Computed values

cesium potassium indium antimonide Cs₂KInSb₂ (space group No. 72)
functional: r²SCAN+rVV10 shifted to the HSE06 gap
calculated absorption edge offset above Eg: 0.17 eV
photon energy at which the direct absorption coefficient reaches 10 μm⁻¹: 1.94 eV
α at 589 nm (direct transitions only): 9.9 per μm
ideal solar cell efficiency for a 0.5 μm thick absorber with direct absorption only: 26.8 %

niobium vanadium telluride NbVTe₄ (space group No. 10)
functional: r²SCAN+rVV10
ΔHf: -0.48 eV atom⁻¹

intermetallic WPtAl (space group No. 129)
functional: DFT-LDA
ΔHf: -0.35 eV atom⁻¹

Br₂GdI (space group No. 12)
functional: rev-vdW-DF2
calculated density: 4.82 g cm⁻³
decomposition energy ΔEd (compound minus competing phases): 20 meV/atom

intermetallic ZrVSn (space group No. 139)
functional: r²SCAN+SOC
V orbital magnetic moment (spin quantization axis along c): -0.031 μB
orbital moment of V for a-axis magnetisation: -0.031 μB

C3H11AlOSi (space group C2/c)
functional: r²SCAN+rVV10
average Al Bader charge: 2.43 e
average H Bader charge: -0.12 e
average Si Bader charge: 3.04 e
average C Bader charge: -0.81 e
average O Bader charge: -1.73 e

ZnGa4As4S (space group R3m), holes
functional: r²SCAN+SOC
remark: The undoped crystal's own electrons and holes change the coefficient by 10 μV/K or more up to 10¹⁸ per cm³ at 900 K, and the second set's often at heavier doping and lower temperature too. Those values hang on the gap, and on giving electrons and holes the same relaxation time. r2SCAN usually makes a gap too narrow. HSE06 gives these bands a gap of 1.32 eV
thermoelectric power at 900 K and a carrier density of 1e+18 cm⁻³: 550 μV/K
thermoelectric power at 900 K and a carrier density of 1e+19 cm⁻³: 366 μV/K
thermoelectric power at 900 K and a carrier density of 1e+20 cm⁻³: 195 μV/K
thermoelectric power at 900 K and a carrier density of 1e+21 cm⁻³: 83 μV/K

MgO₁₃Te₆ (space group No. 148)
functional: r2SCAN meta-GGA
Mg root mean square displacement (1D RMSD) at 0 K: 0.053 Å
Te root mean square displacement (1D RMSD) at 0 K: 0.035 Å
O root mean square displacement (1D RMSD) at 0 K: 0.061 Å

hexagonal InN(0001)A covered by cubic Nb₃Ge(111)
functional: r²SCAN+rVV10 with HSE06 band edges
remark: this method failed a lab check: a barrier's change between two metals on one substrate
n-type barrier height: -0.811 eV
p-type barrier height: 1.50 eV

intermetallic RhAg₃Cu₄ (space group No. 10)
functional: DFT (PBEsol)
ΔHf: 0.16 eV atom⁻¹

V5Mn4Pd (space group P4/mmm)
functional: r2SCAN meta-GGA
R at λ = 450 nm: 50 %
R at λ = 550 nm: 49 %
R at λ = 633 nm: 52 %
R at λ = 650 nm: 52 %

lanthanum osmium boride LaOs₄B₄ (space group No. 86)
functional: r2SCAN meta-GGA
remark: metallic, and in good metals electrons carry most of the heat
bulk modulus divided by modulus of rigidity: 2.22
speed of sound (longitudinal): 5.63 km/s
vt: 2.99 km/s
average acoustic velocity: 3.34 km/s
θD: 423 K
minimum phonon thermal conductivity: 1.2 W m⁻¹ K⁻¹

scandium bismuth telluride Sc₂BiTe (space group No. 57)
functional: r2SCAN meta-GGA
Fermi velocity (RMS average): 4.24 10⁵ m/s
Drude plasma frequency for E ∥ a: 2.40 eV
plasma frequency along the b axis: 2.55 eV
plasma frequency along the c axis: 3.64 eV

emplectite BiCuS₂(001)/kesterite-type Cu₂ZnGeTe₄(100) interface
functional: r²SCAN+rVV10
work of separation: 0.312 J/m2
shortest film–substrate distance: 2.26 Å
interface dipole (ID): 0.235 eV

intermetallic Y₆Ru₅Cu (space group No. 65)
functional: r2SCAN meta-GGA
R at λ = 450 nm: 40 %
R at λ = 550 nm: 47 %
R at λ = 633 nm: 52 %
R at λ = 650 nm: 53 %

intermetallic ScNbGa (space group No. 129)
functional: r2SCAN meta-GGA
400–700 nm absorption cross section per volume of a sphere in water in the small-particle limit: 16 μm²/μm³
700–1350 nm absorption cross section per volume of a sphere in water in the small-particle limit: 4.2 μm²/μm³

intermetallic Ca₃MgPd₈ (space group No. 160)
functional: r2SCAN meta-GGA
cell volume per atom: 18.3 A^3/atom

LiN₃Si₂ (space group No. 36), at 300 K
functional: r2SCAN meta-GGA
cubic-to-harmonic force ratio in percent at classical thermal displacements: 11
four-phonon scattering as a percentage of all scattering of heat-carrying phonons: 7
off-diagonal contribution to lattice thermal conductivity in percent: 1

intermetallic TiCu₂ (space group No. 63)
functional: r2SCAN meta-GGA
Ti-projected mean phonon frequency: 222 1/cm
Cu-projected mean phonon frequency: 164 1/cm

thallium neodymium promethium telluride Tl₃NdPm₂Te₆ (space group No. 12)
functional: r²SCAN+rVV10
remark: 4f levels left out
formation energy relative to the convex hull: 0.0 meV/atom
calculated density: 7.05 g cm⁻³
ΔHf (incl. SOC): -1.217 eV atom⁻¹

AgO₇SbSe₂ (space group No. 63)
functional: r²SCAN+SOC
spin splitting ΔEVB: 0.00 meV
spin-splitting parameter α of the valence band: 0.00 eV Å
CB spin splitting: 0.00 meV
linear spin-splitting coefficient of the conduction band: 0.00 eV Å

titanium manganese gallium carbide TiMn₂GaC₂ (space group No. 194), double counting: fixed, bands: r2scan, kelvin: 600
functional: r²SCAN+DMFT at 600 K with a fixed double counting
DMFT magnetic-ion character of the band-edge states (lesser of the two edge values, 0 if there is no gap or a broad band defines it): 0.00 %

SrMg2Sn2 (space group I4/mmm)
functional: DFT (PBEsol)
remark: without LO-TO splitting
highest phonon wavenumber at q = 0 (without LO–TO splitting): 244 1/cm

α-tin monoselenide (space group No. 62)
functional: PBE+D3
ε_inf: 22.7
expt.: electronic permittivity = 16 (single crystal, along c, 295 K, far-infrared reflectance)